First-principles data

orthorhombic RbSr2NbO5 (space group Immm, no. 71)
functional: r2SCAN
shortest Nb–O distance: 2.00 Å
shortest Sr–O distance: 2.47 Å
shortest Rb–O distance: 3.08 Å

orthorhombic Nb5Ag3 (space group Cmm2, no. 35)
functional: PET-OMat-S (machine-learned potential)
formation energy from the elements: 0.11 eV/atom

monoclinic SrGaMoO5 (space group C2/c, no. 15)
functional: r²SCAN+U
largest sphere-integrated spin magnetisation: 0.56 Bohr magnetons
energy by which the best altermagnetic configuration is favored over the best non-altermagnetic one: -21 meV per magnetic atom

monoclinic RbTlCuAuI4 (space group C2, no. 5), +1% strain along [100], no Poisson relaxation
functional: r2SCAN
calculated Eg^dir: 2.679 eV

orthorhombic YHf2Sn (space group Cmcm, no. 63), (110)-oriented surface, terminated by Y over Hf
functional: r2SCAN
work function φ: 3.57 eV

monoclinic Na3Au(S2O3)2·2H2O (space group P21/c, no. 14)
functional: r2SCAN
non-SOC r2SCAN band gap: 3.75 eV

hexagonal Ta2Fe3Al (space group P63/mmc, no. 194)
functional: r2SCAN
mean Bader effective charge QB of Ta: 0.73 e
mean Bader effective charge QB of Fe: -0.96 e
mean Bader effective charge QB of Al: 1.43 e

Ta3AlC2(0001) (P63/mmc)/TiB2(0001) (P6/mmm) junction
functional: r²SCAN+rVV10
work of separation: 8.45 J m-2
closest atomic contact across the interface: 2.43 Å
junction contact potential: -1.14 eV

GaSe/MoSTe bilayer
functional: HSE06 with r²SCAN's spin-orbit shift
calculated energy gap of MoSTe: 1.49 eV
calculated energy gap of GaSe: 2.98 eV

monoclinic SrCa5O6 (space group C2/m, no. 12), CB electrons
functional: HSE06+SOC
maximum PF/τ at 300 K: 11 ×10¹⁰ W/(m K² s)
maximum PF/τ at 600 K: 31 ×10¹⁰ W/(m K² s)
maximum PF/τ at 900 K: 54 ×10¹⁰ W/(m K² s)

hexagonal Sm3WO6Cl3 (space group P63/m, no. 176)
functional: HSE06
remark: 4f levels left out
calculated bandgap energy: 4.35 eV

ThSi2-type yttrium disilicide, -3% axial strain in the [100] direction
functional: r2SCAN
c-axis length: 14.78 Å
calculated density: 4.211 g cm⁻³
average distance from each atom to its closest neighbor: 2.574 Å
minimum first-shell coordination distance d_min of Si: 2.345 Å
longest Si bond length in the first coordination shell: 2.416 Å
mean ε_trans: 1.240 %
expt.: unstrained YSi2 (alpha-ThSi2 type, I41/amd): a = 4.04, c = 13.42 Å; unstrained YSi2 (tetragonal, I41/amd): density 4.39 g/cm³ (theoretical density)

orthorhombic ScCo6Al5 (space group Cmmm, no. 65)
functional: r2SCAN
plasma energy: 3.35 eV
Fermi-surface rms average of vF: 5.21 ×10⁵ m/s
resistivity–mean free path product (ρλ): 24.1 ×10⁻¹⁶ Ω m²
plasma frequency along the direction where it is lowest: 2.82 eV
Drude plasma energy (maximum over directions): 3.65 eV
ρλ along the most favorable axis: 20.4 ×10⁻¹⁶ Ω m²

In3AlO6 (space group R-3), Al on In's site
functional: r²SCAN with HSE06 band edges
remark: further charges may be stable
photoluminescence linewidth at 300 K for recombination of a conduction-band electron with the defect in charge state +1: 0.66 eV

orthorhombic Ba6Au2Zn (space group Fmmm, no. 69)
functional: r²SCAN+rVV10
ρλ product along the least favorable axis: 25.2 ×10⁻¹⁶ Ω m²

hexagonal BeY3CrS7 (space group P63, no. 173), S_i[0] center, cell size N_atoms = 24
functional: PBEsol
remark: not the ground state
net spin magnetisation per cell: 6 Bohr magnetons
largest on-site spin moment: 2.620 Bohr magnetons

monoclinic MgCrF5 (space group P21/c, no. 14)
functional: r²SCAN+U
volume scaling exponent of the magnetic moment: 0.01
bulk modulus −V(∂P/∂V): 51.0 GPa

tetragonal TiVMo2 (space group P4/mmm, no. 123)
functional: r2SCAN
mean Bader effective charge QB of Ti: 1.09 e
mean Bader effective charge QB of V: 0.62 e
mean Bader effective charge QB of Mo: -0.85 e

monoclinic Sr2Ni5B4 (space group C2/m, no. 12)
functional: r2SCAN
interband imaginary permittivity ε″ at 0.5 eV: 34
interband imaginary permittivity ε″ at 0.75 eV: 27
interband imaginary permittivity ε″ at 1 eV: 33
interband imaginary permittivity ε″ at 1.25 eV: 27
interband imaginary permittivity ε″ at 1.5 eV: 22
interband imaginary permittivity ε″ at 2 eV: 16

Ti8AuSn2 (space group C2/m)
functional: r2SCAN
formation energy from the elements: -0.30 eV/atom

monoclinic TlYFeCl6 (space group C2, no. 5)
functional: r²SCAN+U+rVV10
hole effective mass along the a axis: 8.0 m_0
hole effective mass mh* normal to the (001) plane: 43 m_0
hole effective mass along the b axis: 43 m_0

tetragonal Sc2Rh5SiB2 (space group P4/mbm, no. 127)
functional: r2SCAN
second-order elastic constant C11: 377 GPa
second-order elastic constant C12: 155 GPa
second-order elastic constant C13: 157 GPa
second-order elastic constant C33: 343 GPa
second-order elastic constant C44: 99.4 GPa
second-order elastic constant C66: 139 GPa

rhombohedral KNbO3 (space group R3m), +0.75% uniaxial strain along [1-100]
functional: PET-OMat-S (machine-learned potential)
remark: doubtful: the cells may differ in a second way, such as a distortion that only some of them made, so their differences needn't come from the stated change
cell volume per atom: 13.7 Å³/atom
expt.: unstrained KNbO3 (P4mm): volume 12.98 Å³/atom (diffraction)

H6NC2OCl (space group P21/m)
functional: r²SCAN+D4
calculated largest spacing between adjacent energy levels near the Fermi level: 4.751 eV
calculated energy gap between occupied and unoccupied states: 4.751 eV

KTlGa2Te3 (space group C2/m)
functional: DD-r²SCANH with spin-orbit coupling
calculated bandgap energy: 1.11 eV

triclinic C4H6CdClN2O4P (space group P-1, no. 2)
functional: r²SCAN+rVV10 and r²SCAN
Fröhlich coupling constant α for electrons: 9.82
mean LO phonon frequency ωLO: 46 meV

rhombohedral EuZr(BO3)2 (space group R-3, no. 148)
functional: r2SCAN
local magnetic moment on Eu: 6.77 Bohr magnetons

trigonal KScPuCl6 (space group P-31c, no. 163)
functional: r²SCAN+U
electron occupation of the 5f subshell per plutonium atom: 5.8
Pu 5f-band center vs. VBM (occupied states): -0.59 eV
electron occupation of the 3p subshell per chlorine atom: 5.5
Cl 3p-band center vs. VBM (occupied states): -5.48 eV

rhombohedral Al4Nb3C6 (space group R-3m, no. 166)
functional: PET-OMAD-S (machine-learned potential)
cell volume per atom: 11.2 Å³/atom

TbCrO4 (space group I4122)
functional: r²SCAN+U and HSE06
remark: signs depend on the cell's orientation
e14 coefficient: -0.14 C/m2

triclinic Cu3As2O8 (space group P-1, no. 2)
functional: BEEF-vdW
remark: not the ground state
magnetic moment: 0.23 μB/atom

triclinic Ag2CuAsO4 (space group P1, no. 1), V_Ag center, site 1a: 0.17 0.75 0.53
functional: HSE06
remark: further charges may be stable
acceptor ionization energy (0/1−): 0.73 eV
(0/1−) level's depth below the conduction band minimum: 0.36 eV